{"formula": "Pt (fcc, Fm-3m, 4 atoms per cell, 298 K)", "source": "lab-measured", "unit cell volume [Å³]": 59.32}
{"formula": "K2MnF6 (cubic, K2PtCl6 type, Fm-3m, 36 atoms per cell, X-ray diffraction)", "source": "lab-measured", "unit cell volume [Å³]": 567.7}
{"formula": "As (arsenic structure, R-3m, hexagonal axes, 6 atoms per cell, 299 K, X-ray diffraction)", "source": "lab-measured", "unit cell volume [Å³]": 129.2}
{"formula": "KBa3Ca4V7Cu3O28 (P63mc, Z = 2, diffraction)", "source": "lab-measured", "unit cell volume [Å³]": 1341}
{"formula": "YCrO3 (orthorhombically distorted perovskite, Pnma, 20 atoms per cell, single crystal, Pbnm setting, X-ray diffraction)", "source": "lab-measured", "unit cell volume [Å³]": 218.3}
{"formula": "C14H16N6NiO4S2 (P-1, Z = 1, 123 K, diffraction)", "source": "lab-measured", "unit cell volume [Å³]": 476.2}
{"formula": "Sr2CuB2O6 (P21/c, 22 atoms per cell, diffraction)", "source": "lab-measured", "unit cell volume [Å³]": 269.6}
{"formula": "LaOI (PbFCl type, P4/nmm, Z = 2)", "source": "lab-measured", "unit cell volume [Å³]": 156.5}